| Compound | Symmetry | Case | Functional | Remark | Result | measured |
|---|---|---|---|---|---|---|
| Tm₂OS₂ | P2₁/c | - | DFT-HSE06 | 4f levels left out | calculated E_gap 3.68 eV | - |
| europium(II) metaborate | C2/c | - | DFT-HSE06 | - | calculated lowest direct bandgap 3.22 eV; calculated electronic band gap Eg with SOC included 3.03 eV | - |
| Zr₂Ni₇ | C2/m | (001) facet, film 17.9 angstroms in thickness | BEEF-vdW | - | electronic DOS in a window of about ±0.2 eV centered on the Fermi energy 0.976 states/eV per atom | - |
| amorphous silicon zirconium oxynitride (Zr/(Si+Zr) = 0.14, N/(N+O) = 0.56) | - | - | r2SCAN+rVV10 | a learned potential made the glass | harmonic vibrational heat capacity per unit mass at 500 K 0.836 J/g·K; harmonic vibrational heat capacity per unit mass at 600 K 0.892 J/g·K | - |
| UMo₅O₁₆ | P2 | - | r2SCAN+U shifted to the HSE06 gap | - | refractive index in the long-wavelength limit 2.46; ion-clamped dielectric constant 6.06; refractive index n (λ = 589 nm) 2.79; Δn (long-wavelength limit) 0.216; birefringence at 589 nm 0.586; direct absorption edge (α = 1 μm⁻¹) 1.81 eV | - |
| TlFeSe2 | C2/m | -2% uniaxial strain along [010] | vdW-DF | not the ground state; doubtful | electronic DOS in a window of about ±0.2 eV centered on the Fermi energy 0.699 states/eV per atom | - |
| InGaAs2 | - | Mo migration by the interstitial mechanism, ordered zinc-blende, charge +2, unpaired electrons: 2 | DFT-HSE06 | The search reached its limit of time before it had tried every likely hop, so a lower path is likelier than usual; If the spin changes on the way, to 4 unpaired electrons, the barrier in r2SCAN could be as low as 0.62 eV; If the spin changes on the way, to 4 unpaired electrons, the barrier in HSE06 could be as low as 0.62 eV | E_mig (within the (0 0 1) plane) 0.89 eV | - |
| CeZr7O16 | I-4m2 | - | DFT-r2SCAN | - | formation energy -3.70 eV per atom | - |
| TiCu3S4 | I-42m | neutral Cu vacancy (site 2 of 2), 32-atom cell | DFT-r2SCAN | - | electronic DOS in a window of about ±0.4 eV centered on the Fermi energy 0.759 states/eV per atom | - |
| Mn₂Fe₂Co | Fmmm | - | DFT-r2SCAN | doubtful: it relaxed to a cell whose proportions differ from the given one's by over 8% | longitudinal wave speed cL in a polycrystal 5.350 km s⁻¹; polycrystalline transverse sound velocity 2.684 km s⁻¹; ΘD (elastic) 384.5 K | - |
| K(HF)(H₂PO₄) | P2₁/c | p-type conduction | HSE06 + spin-orbit coupling | The holes are so heavy that they may hop rather than move in bands, which the calculation assumes | Seebeck coefficient S at T = 600 K and doping concentration 1e+18 cm⁻³ 861 uV/K; Seebeck coefficient S at T = 600 K and doping concentration 1e+19 cm⁻³ 663 uV/K; Seebeck coefficient S at T = 600 K and doping concentration 1e+20 cm⁻³ 464 uV/K; Seebeck coefficient S at T = 600 K and doping concentration 1e+21 cm⁻³ 263 uV/K | - |
| KCu₃S₂ | C2/m | - | BEEF-vdW | - | cell length a 14.817 Å; unit cell dimension b 3.965 Å; lattice constant c 8.444 Å; lattice angle β 113.81 degrees | a = 14.773, b = 3.946, c = 8.182 Å (single crystal, X-ray diffraction, on the paper's own axes) |
| CsKPo | P4/nmm | - | r2SCAN+rVV10 | - | dNN(K–Po) 3.54 Å; dNN(Cs–Po) 3.86 Å | - |
| Y₂SiTe | R3̄m | temperature: 300, mass of: Si, mass: 69.7 | Boltzmann equation in r2SCAN, with Si's mass set to 69.7 | without scattering by electrons; metallic, and in good metals electrons carry most of the heat; the lattice part leaves out scattering by electrons, so may be too high | directionally averaged κL at 300 K from the r2SCAN phonon BTE with one element's mass altered 12.98 W/(m K); phonon thermal conductivity κph in the highest-κ direction at 300 K, from the Boltzmann equation with r2SCAN and a modified mass for one element 13.19 W/(m K); lattice thermal conductivity along the least conductive direction at 300 K (BTE, r2SCAN, one element's atomic mass modified) 12.87 W/(m K); κL,max/κL,min at 300 K (r²SCAN, BTE, mass of one element modified) 1.02; mean phonon thermal conductivity of the isotopically pure crystal at 300 K from the Boltzmann transport equation in r2SCAN, with the mass of one element altered 13.60 W/(m K); BTE-calculated LTC along the a axis at 300 K using r2SCAN with one element assigned a different mass 12.87 W/(m K) | - |
| Mg₃₀SnVO₃₂ | P4/mmm | - | r2SCAN+U | - | occupation n_5s per Sn atom 1.7; normalized first moment of the occupied Sn 5s projected density of states about the VBM -4.81 eV; occupation n_5p per Sn atom 1.1; normalized first moment of the occupied Sn 5p projected density of states about the VBM -6.78 eV; occupation n_3d per V atom 3.6; normalized first moment of the occupied V 3d projected density of states about the VBM -1.48 eV | - |
| NaLaUS₄ | Imma | - | r2SCAN+rVV10 shifted to the HSE06 gap | - | calculated absorption onset energy minus bandgap 0.00 eV; direct absorption edge (α = 10 μm⁻¹) 2.44 eV; α_dir(589 nm) 0.00 per μm; ideal solar cell efficiency for a 0.5 μm thick absorber with direct absorption only 15.1 % | - |
| CaIrIn₂ | Pnma | - | DFT-r2SCAN | - | modulus of rigidity 37.1 GPa; Young's modulus 96.5 GPa; Poisson ratio (ν) 0.30; mass per unit volume 8.55 g/cc; bulk modulus 79.0 GPa; Ranganathan–Ostoja-Starzewski anisotropy index 0.40 | - |
| R-3c LaAlO3(10-14) on Pnnm RuSb2(110) | - | - | r2SCAN+rVV10 | - | work of separation 0.62 J/m^2; shortest interatomic distance across the interface 2.10 Å; interfacial dipole -0.74 eV | - |
| PuF5 | I4/m | - | r2SCAN+rVV10 | without LO-TO splitting | highest Γ-point phonon frequency 589 cm^-1 | - |
| Rh (001)/Pt₂Si (100) interface | - | - | r2SCAN+rVV10 | this method failed its lab check | work of separation 3.98 J/m^2; W_adh (upper limit 2 × metal surface energy) 3.98 J/m^2; equilibrium contact angle 73 degrees | - |
| Cd₇ZnTe₈ | F4̄3m | Cdᵢ center, optimal growth conditions for forming the defect | r2SCAN+rVV10 with HSE06 band edges | further charges may be stable | defect formation energy E^f for a mid-gap Fermi level 1.06 eV | - |
| Dy₂Ni₃B₆ | Cmmm | - | DFT-r2SCAN | - | elastic stiffness C11 365 GPa; elastic stiffness C12 118 GPa; elastic stiffness C13 114 GPa; elastic stiffness C22 423 GPa; elastic stiffness C23 92.7 GPa; elastic stiffness C33 359 GPa | - |
| Cd₆ZnSb₂Te₄ | P2₁/c | (103) facet | r2SCAN+rVV10 | perhaps lowered by a distortion | surface energy per unit area 0.57 J/m^2 | - |
| Hf2NiCu3Al2 | P3m1 | - | DFT-r2SCAN | - | cell volume per atom 14.8 A^3/atom | - |
| half-Heusler NbIrSn | - | - | DFT-r2SCAN | - | modulus of rigidity 78.3 GPa; Young's modulus 206 GPa; Poisson ratio (ν) 0.32; mass per unit volume 11.2 g/cc; bulk modulus 187 GPa; Ranganathan–Ostoja-Starzewski anisotropy index 0.02 | - |
| Hf₄InGa | Cmmm | uniaxial strain ε = +1.2% along [010] | DFT-PBEsol | - | electronic DOS in a window of about ±0.2 eV centered on the Fermi energy 0.424 states/eV per atom; E_strain 0.384 meV per atom; uniaxial stress σ (positive in tension) 0.419 GPa | - |
| AuScS₂ | R3̄m | - | DFT-HSE06 | - | formation energy -1.38 eV per atom | - |
| Na2Li2SSe | P4mm | - | DFT-PBEsol | doubtful: two programs disagree under PBEsol | lowest optical phonon frequency at Γ (imaginary shown as negative) 127.5 cm^-1 | - |
| Ca₃GaO | Pm3̄m | - | DFT-r2SCAN | - | N(EF) 0.31 per eV per atom | - |
| Hf₃Pd₂Zn | P4mm | - | DFT-r2SCAN | - | N(EF) 0.54 per eV per atom | - |
| ScHf2ZnN | P4/mmm | - | DFT-r2SCAN | - | ρ × λ (worst axis) 15.5 ×10⁻¹⁶ Ω m² | - |
| sudovikovite (platinum(IV) selenide) | - | p-type conduction | HSE06 + spin-orbit coupling | - | maximum power factor per unit relaxation time (PF/τ) for Seebeck magnitudes ≥ 100 μV/K at 600 K 13 ×10¹⁰ W/(m K² s); maximum power factor per unit relaxation time (PF/τ) for Seebeck magnitudes ≥ 100 μV/K at 900 K 29 ×10¹⁰ W/(m K² s) | - |